When LaNi2In2 [C2/m] is calculated with DFT (PBEsol), the modulus of rigidity is 30 GPa and the modulus of elasticity is 81 GPa.
When a-S0.65Ge0.21Te0.14 is calculated with r2SCAN+rVV10 (remark: a learned potential made the glass), the ⟨Z*⟩ of Ge is 2.56 e, the ⟨Z*⟩ of S is -1.00 e and the ⟨Z*⟩ of Te is 0.83 e.
When IrSe2 [Pnma] is calculated with DFT (r2SCAN), the lattice parameter a is 21.147 Å, the b-axis lattice constant is 3.762 Å and the unit cell dimension c is 5.980 Å. When IrSe2 (Pnma) is measured, a = 20.94, b = 3.74, c = 5.93 Å (diffraction, on the paper's own axes).
When a-Si0.47Y0.45La0.08O1.73 is calculated with a learned potential, the density (d) is 4.075 g cm⁻³, the number density is 72.863 atoms/nm³ and the ⟨CN_cation⟩ is 5.493.
When Ba2AgPuO6 [C2/m, #12] is calculated with hybrid DFT (HSE06), the calculated direct gap Eg^dir is 2.30 eV.
When IrCu4Zn3 [Immm, #71] is calculated with DFT (r2SCAN), the lightness in the CIE L*a*b* color space is 82, the CIELAB a* is -1, the CIELAB yellow-blue coordinate b* is 3 and the CIELAB chroma C* is 3.
When O vacancy in N-Nb2O5 [C2/m] (site 4i at 0.3 0 0.78) is calculated with r2SCAN with HSE06 band edges (remark: further charges may be stable; By its imaginary polar vibration the perfect crystal would distort at 0 K, and these numbers are for the undistorted form), the transition level ε(+/2+) measured from the VBM is 2.30 eV.
We ran r2SCAN with HSE06 band edges on an erbium atom occupying a magnesium lattice site (Er_Mg) in Rb4Mg3H10 [Cmce, #64] (8f (0, 0.12, 0.84)) and found that its zero-phonon line for hole capture in charge state 0 is 2.99 eV, its reorganisation energy λ for hole capture by a centre of charge 0 is 0.78 eV, its ⟨ħω⟩ (h⁺ capture, initial q = 0) is 95 meV, its ΔEb (classical, nonradiative hole capture, q = 0) is 1.58 eV, its vertical emission energy for radiative hole capture by the 0 state is 2.22 eV and its FWHM at 300 K of the luminescence from hole capture by a centre of charge 0 is 0.66 eV.
When M-terbium tantalate is calculated with DFT (r2SCAN), the root mean square displacement (RMSD) of O along the crystallographic a axis at 298 K is 0.077 Å, the root mean square displacement (RMSD) of O along the crystallographic b axis at 298 K is 0.075 Å and the r.m.s. amplitude of thermal vibration of O along the c-axis at T = 298 K is 0.078 Å.
When Na5TaO5 [C2/c, #15] is calculated with DFT (r2SCAN), the bulk modulus divided by modulus of rigidity is 1.93, the longitudinal wave speed cL is 5.05 km s⁻¹, the S-wave velocity VS is 2.79 km s⁻¹, the mean acoustic wave velocity is 3.11 km s⁻¹, the ΘD is 385 K and the theoretical minimum κL is 1.0 W/(m K).
We ran DFT (r2SCAN) on Ta2O5 [Pbam] and found that its mh* (∥ c) is 3.2 m₀, its hole effective mass along the b axis is 5.5 m₀ and its m*h,a is 27 m₀.
When Y4Pt3Cu [Pm, #6] is calculated with DFT (r2SCAN), the Y 4d electron count per atom (filled states) is 2.0, the DOS-weighted average of E − EF over occupied Y 4d states is -2.52 eV, the Pt 5d electron count per atom (filled states) is 9.0, the DOS-weighted average of E − EF over occupied Pt 5d states is -3.52 eV, the Cu 3d electron count per atom (filled states) is 9.7 and the DOS-weighted average of E − EF over occupied Cu 3d states is -3.15 eV.